Computed values

* monoclinic K₅VO₅ (C2/c, monoclinic): PBE+U largest spin moment on one atom 0.000 μB
* cubic VS₂ (Pa3̄, cubic), FM configuration: DFT-HSE06 largest spin moment on one atom 2.537 μB
* trigonal BaNiZnF₆ (P312, trigonal): M05-2X largest spin moment on one atom 1.829 μB
* rhombohedral Ba₂MnGa₂O₆ (R3̄m, rhombohedral), at 5 GPa: PBEsol+SOC largest spin moment on one atom 2.793 μB, largest orbital moment on one atom, in size 0.018 μB
* rhombohedral VSe₂ (R3m, rhombohedral), same cell size and shape as TaSe₂: HSE06+D3(BJ) largest spin moment on one atom 1.351 μB
* trigonal KAgSiF₆ (P312, trigonal), Mg incorporated on the Ag sublattice, substituted fraction x = 1/6: DFT-HSE06 (remark: doubtful: the result may have an error that comes from the set-up or the analysis) largest spin moment on one atom 0.147 μB
* trigonal Hf₄Cr₂CN₅ (P3̄m1, trigonal): DFT-HSE06 largest spin moment on one atom 2.842 μB
* orthorhombic Mg₂VSb₃ (Cmc2₁, orthorhombic), same cell size and shape as Mg₂PSb₃: DFT-HSE06 largest spin moment on one atom 2.436 μB
* orthorhombic TiFeO₃ (Amm2, orthorhombic): DFT-r2SCAN largest spin moment on one atom 3.525 μB; vs lab value: TiFeO3 (ilmenite, R-3): ordered moment 4 μB (for Fe)
* trigonal NaMgCuF₆ (P312, trigonal): PBEsol+U+D3(BJ) largest spin moment on one atom 1.109 μB
* PbNi2Cl6 (P-31m): DD-RSH-CAM largest spin moment on one atom 1.801 μB
* alpha-MnSe (Fm-3m): DFT-r2SCAN (remark: not the ground state) largest spin moment on one atom 4.646 μB
* rhombohedral K₂MnGeF₆ (R3̄, rhombohedral), (0001) biaxial strain, ε = +1%: DFT-PBEsol largest spin moment on one atom 4.507 μB, energy relative to the unstrained cell 0.678 meV/atom, mean in-plane stress, positive in tension 0.948 GPa
* rhombohedral TlCrF₆ (R3̄, rhombohedral), (0001) biaxial strain, ε = +0.75%: r2SCAN+rVV10 largest spin moment on one atom 2.527 μB, orbital moment of the most magnetic element -0.029 μB, energy relative to the unstrained cell 0.219 meV/atom, mean in-plane stress, positive in tension 0.353 GPa
* cubic CmPd₂ (Fd3̄m, cubic): DFT-PBEsol (remark: not the ground state) largest spin moment on one atom 6.716 μB, Poisson's ratio (Hill average) 0.342, longitudinal speed of sound in a polycrystal 3.818 km/s, transverse speed of sound in a polycrystal 1.872 km/s, elastic Debye temperature 237.2 K
* rutile VO₂ (P4₂/mnm, tetragonal), udud magnetic order: MS-PBEl (remark: doubtful) largest spin moment on one atom 0.762 μB, energy relative to the parallel start 162.1 meV per V atom
* orthorhombic Fr₄AuCl₃ (Cmmm, orthorhombic), neutral Fr interstitial, cell size N_atoms = 32: HLE17 largest spin moment on one atom 0.024 μB
* tetragonal USbTe (P4/nmm, tetragonal): HSE03 largest spin moment on one atom 2.590 μB; vs lab value: ordered moment 1.93 μB (tetragonal P4/nmm, single crystal, for U, magnetization)
* trigonal LiRuF₆ (P312, trigonal), under biaxial strain of +2.4% in the (0001) plane, other dimensions fixed: DFT (LDA) largest spin moment on one atom 1.486 μB
* Cu4P2O9 (Pnma): PBEsol+U largest spin moment on one atom 0.752 μB
* Rb2MnHgCl6 (R-3), (10-10) surface, 8.4 Å film: DFT-r2SCAN (remark: not the ground state) largest spin moment on one atom 4.459 μB
* cubic TiIrCoAl (F4̄3m, cubic): PBEsol+SOC largest spin moment on one atom 0.934 μB, largest orbital moment on one atom, in size 0.013 μB
* VTe (Cmcm), +2% biaxial strain in the (001) plane, other dimensions held: DFT-PBEsol largest spin moment on one atom 1.903 μB, energy relative to the unstrained cell 9.688 meV/atom, mean in-plane stress, positive in tension 3.789 GPa
* triclinic Ca₄Ni₄OF₂₃ (P1, triclinic): PBEsol+U largest spin moment on one atom 0.812 μB